Computed values

trigonal CuAgIrRu [P3m1] by GGA-PBE => density of states within about 0.2 eV of the Fermi energy 0.805 states/eV per atom, mean Fermi velocity ⟨v_F⟩ 4.502 10⁵ m/s
rock-salt ZrN [Fm-3m] by GGA-PBEsol => density of states within about 0.2 eV of the Fermi energy 0.322 states/eV per atom, mean Fermi velocity ⟨v_F⟩ 10.47 10⁵ m/s
γ-titanium aluminide, pressurized to 5 GPa by GGA-PBEsol => density of states within about 0.2 eV of the Fermi energy 0.875 states/eV per atom, mean Fermi velocity ⟨v_F⟩ 3.815 10⁵ m/s, orientationally averaged unscreened plasma frequency 5.088 eV, ħω_p,ab 5.254 eV, ħω_p,c 4.739 eV, (ρλ)_avg over directions 8.302 10⁻¹⁶ Ω m²
Ca2N [R-3m] by GGA-PBE => density of states within about 0.2 eV of the Fermi energy 0.293 states/eV per atom, mean Fermi velocity ⟨v_F⟩ 4.722 10⁵ m/s
TaAg3 [Pm-3m] by DFT-LDA => density of states within about 0.2 eV of the Fermi energy 1.827 states/eV per atom, mean Fermi velocity ⟨v_F⟩ 2.157 10⁵ m/s
tetragonal YNi2B2C (yttrium nickel borocarbide) [I4/mmm] by GGA-PBEsol => density of states within about 0.2 eV of the Fermi energy 0.478 states/eV per atom, orientationally averaged unscreened plasma frequency 4.590 eV, ħω_p,ab 4.773 eV, ħω_p,c 4.199 eV, (ρλ)_avg over directions 10.03 10⁻¹⁶ Ω m², in-plane ρλ product 9.248 10⁻¹⁶ Ω m²; vs measured: plasma energy 4.25 eV (reflectance and EELS), plasma energy 4.25 eV (by reflectance and electron energy loss)
rhombohedral MoTiC [R3m] by GGA-PBEsol => density of states within about 0.2 eV of the Fermi energy 0.723 states/eV per atom, mean Fermi velocity ⟨v_F⟩ 2.652 10⁵ m/s, orientationally averaged unscreened plasma frequency 3.411 eV, ħω_p,ab 3.329 eV, ħω_p,c 3.571 eV, (ρλ)_avg over directions 13.19 10⁻¹⁶ Ω m²
rock-salt niobium carbide, uniaxial strain ε = -0.75% along [001] by PW91 => density of states within about 0.2 eV of the Fermi energy 0.362 states/eV per atom, mean Fermi velocity ⟨v_F⟩ 8.163 10⁵ m/s
tetragonal Pd5CoFe2 [P4/mmm], -1.5% (100) biaxial strain by GGA-PBEsol => density of states within about 0.2 eV of the Fermi energy 0.717 states/eV per atom, spin polarization P close to the Fermi level -57.61 %, largest on-site spin moment 3.090 μB, energy difference ΔE with respect to the unstrained lattice 7.030 meV atom⁻¹, average in-plane stress (tensile positive) -5.573 GPa
cubic LaB6 (lanthanum hexaboride) [Pm-3m], uniaxial strain ε = +3% along [001] by GGA-PBE => density of states within about 0.2 eV of the Fermi energy 0.121 states/eV per atom
TiH2 [P42/mnm] by TPSS => density of states within about 0.2 eV of the Fermi energy 0.332 states/eV per atom
orthorhombic NiPtV [Pmmm] by WC => density of states within about 0.2 eV of the Fermi energy 0.801 states/eV per atom